Calculated properties

Formula; Space group; Case; Theory; Remark; Result; observed
GeIn5Sb3Te(111) surface; P1; -; r2SCAN+rVV10; -; specific surface energy 0.6 J m⁻²; -
HfPt2O6; P-31m; -; mBJ; doubtful; orientationally averaged effective hole mass (harmonic average) 2.938 mₑ; -
Be; P6_3/mmc; -; r2SCAN; -; intrinsic resistivity at 300 K 3 μΩ-cm; resistivity = 4 μΩ cm (hexagonal)
BaTi4N6; Cmcm; -; r2SCAN; -; "elastic constant C11 435 GPa; elastic constant C12 86.5 GPa; elastic constant C13 133 GPa; elastic constant C22 408 GPa; elastic constant C23 115 GPa; elastic constant C33 318 GPa"; -
CeN3Y2; P-3m1; -; r2SCAN; -; "volume magnetization μ0M 0.082 T; DOS spin polarization at EF 56 %"; -
Na3TaF8; C2/c; at 2 GPa; PBEsol; -; volume per atom 12 Å³ per atom; Na3TaF8 (C2/c) at ambient pressure: volume = 12.42 Å³/atom (diffraction)
AuHf4N2Zn; P-6m2; -; MS-PBEl; -; volume per atom 16 Å³ per atom; -
Au2Ga13; P-1; -; r2SCAN; -; "electron occupation of the 5d subshell per gold atom 9.5; DOS-weighted average of E − EF over occupied Au 5d states -5.59 eV; electron occupation of the 4s subshell per gallium atom 1.2; DOS-weighted average of E − EF over occupied Ga 4s states -5.76 eV; electron occupation of the 4p subshell per gallium atom 1.9; DOS-weighted average of E − EF over occupied Ga 4p states -4.06 eV"; -